## orthorhombic ZnIn₂Cl₄ (Pnma)
HSE06 hybrid DFT results
computed bandgap: 4.07 eV

## cubic ordered K₀.₂₅Li₀.₇₅I (Pm-3m)
DFT (PBE) results
remark: doubtful: the cell and its end members may not have kept one structure
excess enthalpy over a mechanical mixture of Fm-3m KI and Fm-3m LiI: 97.47 meV per atom

## GaAl2P2As (I-4m2)
DFT (PBEsol) results
mean atomic volume: 21.1 Å^3/atom

## trigonal ZnIn₂SnTe₄ (P3m1)
r2SCAN meta-GGA results
high-frequency dielectric constant ε∞: 12.23

## rhombohedral Sr₂NiCu₃Ga₂ (R3m), wavelength: 633, thickness: 10
r2SCAN+rVV10 results
CIELAB yellow-blue coordinate b*: 8
CIELAB chroma: 9
solar absorptance of a flat surface: 35 %
visible light transmission (VLT) at 10 nm film thickness: 47 %
photon-energy span of the hyperbolic band: 0.17 eV
633 nm reflectivity contrast between light polarizations: 33 points

## CsCl-type LaHg (Pm-3m)
DFT (PBE) results
density of states N(E) averaged over approximately EF ± 0.2 eV: 1.452 states/eV per atom
average Fermi velocity: 3.171 10⁵ m/s

## tetragonal NaLaO₂ (I4₁/amd)
G0W0 with the Bethe-Salpeter equation (from r2SCAN) results
computed optical band gap (G0W0-BSE): 4.83 eV
energy of the lowest-lying direct excitonic state at the G₀W₀+BSE level: 4.83 eV
computed Eb of the optical-gap exciton: 0.36 eV

## omega-phase Ti, external pressure of 3 GPa
MEAM (force field) results
mean atomic volume: 17.3 Å^3/atom
expt.: Ti (P63/mmc) at ambient pressure: volume = 17.66 Å³/atom (diffraction)